First-principles data

Compound	Symmetry	System	Method	Result	observed
CrSnS3	P21/m	-	r2SCAN+rVV10	E_above_hull 76 meV atom⁻¹; cohesive energy (E_coh) 4.00 eV atom⁻¹; electronic density of states at the Fermi level N(EF) 0.07 per eV per atom; band value of the electronic specific heat coefficient 0.85 mJ/(mol K²); crystal density 4.35 g cm⁻³; ΔEf with SOC -0.711 eV atom⁻¹	-
Rh2VIn	No. 123	-	DFT (r2SCAN)	E_above_hull 20 meV atom⁻¹; cohesive energy (E_coh) 4.95 eV atom⁻¹; electronic density of states at the Fermi level N(EF) 0.50 per eV per atom; band value of the electronic specific heat coefficient 4.68 mJ/(mol K²); crystal density 10.25 g cm⁻³	-
Hf2N	No. 136	-	r2SCAN, harmonic	first phonon band gap edge ratio from r2SCAN (upper/lower, 1 when there is no gap) 2.1; r2SCAN ZPE 48.2 meV atom⁻¹; lattice vibrational entropy (r2SCAN, T = 298 K) 82.5 J/(mol K)	-
Mg3Au4Ge	R-3m	-	DFT (r2SCAN)	E_above_hull 85 meV atom⁻¹; cohesive energy (E_coh) 3.24 eV atom⁻¹; electronic density of states at the Fermi level N(EF) 0.29 per eV per atom; band value of the electronic specific heat coefficient 5.36 mJ/(mol K²); crystal density 10.98 g cm⁻³; ΔEf with SOC -0.402 eV atom⁻¹	-
Nb2PtN	Cmcm	-	DFT (r2SCAN)	E_above_hull 49 meV atom⁻¹; cohesive energy (E_coh) 6.81 eV atom⁻¹; electronic density of states at the Fermi level N(EF) 0.43 per eV per atom; band value of the electronic specific heat coefficient 4.04 mJ/(mol K²); crystal density 12.03 g cm⁻³; ΔEf with SOC -0.974 eV atom⁻¹	-
wurtzite HgS	No. 186	-	r2SCAN+rVV10	E_above_hull 44 meV atom⁻¹; cohesive energy (E_coh) 2.11 eV atom⁻¹; electronic density of states at the Fermi level N(EF) 0.003 per eV per atom; band value of the electronic specific heat coefficient 0.014 mJ/(mol K²); crystal density 7.54 g cm⁻³; ΔEf with SOC -0.210 eV atom⁻¹	HgS (P3121): formation enthalpy -58.2 kJ/mol (298 K, red form); HgS (phase not stated): cohesive energy 391 kJ/mol (heats of formation), density 8.1 g/cm³
La3Ni2O7	No. 11	element: O	r2SCAN+U, harmonic	r2SCAN+U top-to-bottom frequency ratio of the first phonon gap (1 if gapless) 1; r2SCAN+U ZPE 53.2 meV atom⁻¹; r2SCAN+U vibrational entropy S_vib at 298 K 284 J/(mol K); r2SCAN+U mean vibrational frequency of the oxygen sublattice 356 cm^-1; O mean force constant ⟨F⟩ from r2SCAN+U 140 N/m; r2SCAN+U rms vibrational amplitude of O per Cartesian direction at 0 K 0.0618 Å	-
RbAmSe2	No. 166	-	r2SCAN+rVV10	E_above_hull 0.0 meV atom⁻¹; cohesive energy (E_coh) 3.98 eV atom⁻¹; electronic density of states at the Fermi level N(EF) 0.64 per eV per atom; band value of the electronic specific heat coefficient 6.04 mJ/(mol K²); crystal density 6.38 g cm⁻³; ΔEf with SOC -1.794 eV atom⁻¹	-
Cu3GeSe3S	No. 8	-	DFT (r2SCAN)	E_above_hull 3 meV atom⁻¹; cohesive energy (E_coh) 3.60 eV atom⁻¹; electronic density of states at the Fermi level N(EF) 0.55 per eV per atom; band value of the electronic specific heat coefficient 10.40 mJ/(mol K²); crystal density 5.46 g cm⁻³	-
Ti4Mo2Ge3C3	No. 15	-	DFT (r2SCAN)	E_above_hull 37 meV atom⁻¹; cohesive energy (E_coh) 6.03 eV atom⁻¹; electronic density of states at the Fermi level N(EF) 0.48 per eV per atom; band value of the electronic specific heat coefficient 13.4 mJ/(mol K²); crystal density 6.68 g cm⁻³	-
Zr2Zn3Al	Pmm2	-	DFT (r2SCAN)	E_above_hull 12 meV atom⁻¹; cohesive energy (E_coh) 3.67 eV atom⁻¹; electronic density of states at the Fermi level N(EF) 0.46 per eV per atom; band value of the electronic specific heat coefficient 6.54 mJ/(mol K²); crystal density 6.52 g cm⁻³	-
AgHg2BSe4	I-4	-	r2SCAN+rVV10	phonon entropy Sph(50 K) 84.0 J/(mol K); phonon entropy Sph(100 K) 160.8 J/(mol K); phonon entropy Sph(200 K) 267.2 J/(mol K); phonon entropy Sph(298 K) 338.4 J/(mol K); phonon entropy Sph(600 K) 471.2 J/(mol K); phonon entropy Sph(1000 K) 572.0 J/(mol K)	-
TaIrRhZn	No. 119	-	PBEsol+DMFT	electronic specific heat coefficient Cel/T 2.752 mJ/(mol K²)	-
ZrTe2	No. 166	-	r2SCAN+rVV10	E_above_hull 15 meV atom⁻¹; cohesive energy (E_coh) 4.70 eV atom⁻¹; electronic density of states at the Fermi level N(EF) 0.19 per eV per atom; band value of the electronic specific heat coefficient 1.35 mJ/(mol K²); crystal density 5.98 g cm⁻³; ΔEf with SOC -1.037 eV atom⁻¹	ZrTe2 (P-3m1): cohesive energy 4.58 eV per atom (heats of formation), density 6.38 g/cm³, formation enthalpy -1.016 eV/atom (powder, 298.15 K, fluorine combustion calorimetry)
SnTaTe2	No. 194	-	r2SCAN+rVV10	E_above_hull 110 meV atom⁻¹; cohesive energy (E_coh) 4.43 eV atom⁻¹; electronic density of states at the Fermi level N(EF) 0.47 per eV per atom; band value of the electronic specific heat coefficient 4.40 mJ/(mol K²); crystal density 8.24 g cm⁻³; ΔEf with SOC -0.217 eV atom⁻¹	-
Pd3Cu2Au3	No. 71	-	DFT (r2SCAN)	E_above_hull 0.0 meV atom⁻¹; cohesive energy (E_coh) 3.93 eV atom⁻¹; electronic density of states at the Fermi level N(EF) 0.26 per eV per atom; band value of the electronic specific heat coefficient 4.96 mJ/(mol K²); crystal density 14.35 g cm⁻³; ΔEf with SOC -0.145 eV atom⁻¹	-
CuIn2Se4	No. 82	-	r2SCAN+rVV10	E_above_hull 52 meV atom⁻¹; cohesive energy (E_coh) 3.39 eV atom⁻¹; electronic density of states at the Fermi level N(EF) 0.68 per eV per atom; band value of the electronic specific heat coefficient 11.20 mJ/(mol K²); crystal density 5.61 g cm⁻³	-
Sc4Pd3In	No. 166	-	DFT (r2SCAN)	E_above_hull 30 meV atom⁻¹; cohesive energy (E_coh) 4.65 eV atom⁻¹; electronic density of states at the Fermi level N(EF) 0.51 per eV per atom; band value of the electronic specific heat coefficient 9.60 mJ/(mol K²); crystal density 6.72 g cm⁻³	-
Y2ScAg	P4mm	-	DFT (r2SCAN)	E_above_hull 70 meV atom⁻¹; cohesive energy (E_coh) 3.88 eV atom⁻¹; electronic density of states at the Fermi level N(EF) 0.95 per eV per atom; band value of the electronic specific heat coefficient 8.96 mJ/(mol K²); crystal density 5.16 g cm⁻³	-
YAg5Al7	No. 44	-	DFT (r2SCAN)	E_above_hull 7 meV atom⁻¹; cohesive energy (E_coh) 3.54 eV atom⁻¹; electronic density of states at the Fermi level N(EF) 0.24 per eV per atom; band value of the electronic specific heat coefficient 7.4 mJ/(mol K²); crystal density 5.98 g cm⁻³	-
Ti5In4Al (1 0 1) surface	No. 123	5.8 Å slab	PBEsol+DMFT	electronic specific heat coefficient Cel/T 86.61 mJ/(mol K²)	-
Co4Zn3	I4/mmm	-	DFT (r2SCAN)	E_above_hull 58 meV atom⁻¹; cohesive energy (E_coh) 3.32 eV atom⁻¹; electronic density of states at the Fermi level N(EF) 0.50 per eV per atom; band value of the electronic specific heat coefficient 8.19 mJ/(mol K²); crystal density 8.62 g cm⁻³	-
Cu3PdNi4	No. 166	-	PBEsol+DMFT	electronic specific heat coefficient Cel/T 72.264 mJ/(mol K²)	-
MoCoP	No. 189	-	DFT (r2SCAN)	E_above_hull 7 meV atom⁻¹; cohesive energy (E_coh) 5.13 eV atom⁻¹; electronic density of states at the Fermi level N(EF) 0.51 per eV per atom; band value of the electronic specific heat coefficient 3.63 mJ/(mol K²); crystal density 8.60 g cm⁻³	-